Crystal & Symmetry & System & Theory & Remark & Result & lab value \\
\hline
ZnNb$_2$Ta & P4mm & - & r2SCAN & - & single-crystal elastic constant C11 226 GPa; single-crystal elastic constant C12 171 GPa; single-crystal elastic constant C13 119 GPa; single-crystal elastic constant C33 248 GPa; single-crystal elastic constant C44 52.9 GPa; single-crystal elastic constant C66 72.7 GPa & - \\
CrMnAsP & Pm & 1 + 1 superlattice & HSE12 & - & near-Fermi-level density of states (DOS, window half-width ≈ 0.4 eV) 0.262 states/eV per atom; spin polarisation near the Fermi level -41.93 %; maximum spin magnetic moment on a single atom 3.275 μ_B & - \\
Al$_7$Cu$_2$Ba$_3$ & R-3m & - & r2SCAN & - & average volume per atom 22.5 Å^3/atom & - \\
Si2ON2 & Cmc21 & neutral Si vacancy, Si-rich & r2SCAN & - & ΔE$_f$ 12.36 eV & - \\
pilsenite (Bi$_4$Te$_3$) & R-3m & gap: HSE06, wavelength: 193, period: 100, width: 30, height: 150 & r²SCAN, with independent particles & - & index of refraction of the film at 193 nm 1.36; thin-film extinction coefficient (k) at λ = 193 nm 1.09 & - \\
Zn$_4$S$_2$SeTe & P3m1 & neutral Zn vacancy defect ($\mathrm{v_{Zn}}$) (site 1 of 8), 48 atoms/cell & LDA & - & calculated largest energy gap near the Fermi level 0.241 eV; calculated HOMO-LUMO gap 0.000 eV & - \\
NaHP$_2$O$_6$ & C2/c & - & r2SCAN & - & conduction-band density-of-states effective mass 0.56 mₑ; effective density of states at the conduction band edge at room temperature 1.1e+19 per cm³; splitting between the lowest and second-lowest conduction bands 2.18 eV; m$_h$* 19 mₑ; valence band DOS mass 23 mₑ; effective valence band density of states (300 K) 2.7e+21 per cm³ & - \\
hexagonal NaO(10-10) covered by fcc Cu(110) & - & - & r²SCAN+rVV10 & - & shortest film–substrate distance 1.94 Å; interface dipole 2.38 eV & - \\
ScK$_3$Sb$_2$O$_6$ & P-3m1 & - & r2SCAN & - & one-dimensional r.m.s. amplitude of vibration of potassium atoms at 0 K 0.058 Å; one-dimensional r.m.s. amplitude of vibration of scandium atoms at 0 K 0.042 Å; one-dimensional r.m.s. amplitude of vibration of antimony atoms at 0 K 0.034 Å; one-dimensional r.m.s. amplitude of vibration of oxygen atoms at 0 K 0.066 Å & - \\
Zr2Si2TeS & P4mm & - & r2SCAN & - & absolute value of the nuclear quadrupole coupling constant of sulfur 8.07 MHz; highest S NQR frequency 4.03 MHz & - \\
zircon-type erbium orthovanadate & - & - & RPBE & - & B$_0$ 120 GPa & bulk modulus 136 GPa (from Brillouin-scattering elastic constants) \\
Si$_{0.57}$Sr$_{0.35}$Al$_{0.08}$O$_x$N$_y$ glass (N/(N+O) = 0.36) & - & - & r²SCAN+rVV10 & a learned potential made the glass; this method failed its lab check; its conductivities tend to be low & AF thermal conductivity at 600 K 0.813 W/(m K) & - \\